Calculated properties

| crystal | space group | system | functional | result |
|---|---|---|---|---|
| orthorhombic rubidium zirconium titanium phosphide Rb4ZrTiP4 | I222, #23 | - | HSE06 | formation enthalpy -0.76 eV per atom |
| plumboselite (Pb3O2(SeO3)) | - | hole carriers | r2SCAN + spin-orbit coupling | S at carrier concentration 1e+18 cm⁻³ and T = 600 K 713 uV/K; S at carrier concentration 1e+19 cm⁻³ and T = 600 K 515 uV/K; S at carrier concentration 1e+20 cm⁻³ and T = 600 K 319 uV/K; S at carrier concentration 1e+21 cm⁻³ and T = 600 K 137 uV/K |
| tetragonal Zr3SiO8 | I-42m, #121 | - | r2SCAN, of the electrons alone, at long wavelengths | double refraction 0.069; refractive index 2.149 |
| monoclinic yttrium iridium silicide Y2IrSi2 | C2/m, #12 | - | r²SCAN | net spin moment with SOC 0.60 μB per formula unit |
| monoclinic gallium iridium vanadium oxide GaIrV2O8 | C2/m, #12 | pH: 7 | a Pourbaix diagram (r2SCAN+U, with tabulated energies of ions and oxides) | energy above the Pourbaix hull at pH = 7 and E = 1.23 V 0.11 eV per atom; atomic fraction lost to dissolution or gas evolution at pH 7 and 1.23 V (excluding O and H) 50 %; volume of O-bearing solid corrosion products normalized to the volume of material consumed (pH 7, 1.23 V) 0.4 |
| Nb3Ru | P4/mmm | - | PBEsol | intrinsic resistivity at 300 K 8.5 uOhm cm |
| orthorhombic rubidium iron zirconium sulfide RbFeZrS3 | Cmcm, #63 | - | r²SCAN | principal EFG component V_zz at the Zr site -2.15 ×10²¹ V/m²; electric field gradient asymmetry η at the zirconium nucleus 0.84; Zr quadrupolar coupling constant C_Q (absolute value) 9.17 MHz; highest Zr NQR frequency 2.49 MHz |
| Fm-3m BaF2(110) on I-42d AgAlSe2(101) | - | - | r2SCAN+rVV10 with HSE06 band edges | VBM of BaF2 relative to AgAlSe2 -3.73 eV; CBM of BaF2 relative to AgAlSe2 2.80 eV |
| K2Na2HgAs2 | R-3m | - | PET-MAD-S 1.6 (machine-learned potential) | min. optical phonon freq. at Γ (imag. as negative) 28.63 cm⁻¹ |
| (100) tetragonal Cs2MoOBr5 surface | I4mm, #107 | 3.7 Å thick film | PBEsol | computed band gap E_g 0.75 eV |
| tetragonal manganese tantalum niobium sulfide MnTa7Nb8S8 | P4mm, #99 | - | vdW-DF3-opt2 | mass per unit volume 9.71 g/cm3; energy above the lowest-energy combination of other phases 67 meV per atom; density of states at the Fermi level 0.68 per eV per atom |
| hexagonal YPt2Ga intermetallic | P63/mmc, #194 | - | r²SCAN | Fermi-level density of states 0.49 per eV per atom |